First-principles data

Within PBEsol, CaTa2O6 (No. 123) is found to have a cell volume per atom of 13.4 Å³/atom. When CaTa2O6 (Pnma) is measured, the volume is 12.41 Å³/atom (diffraction).
HfCoGa5 (No. 123) was studied in r2SCAN, where its cell volume per atom equals 15.7 Å³/atom.
Within HSE06, HfPbO4 (No. 109) is found to have a cell volume per atom of 13.1 Å³/atom.
Within PBEsol, Lu4ZrAg5 (No. 123) is found to have a cell volume per atom of 21.1 Å³/atom.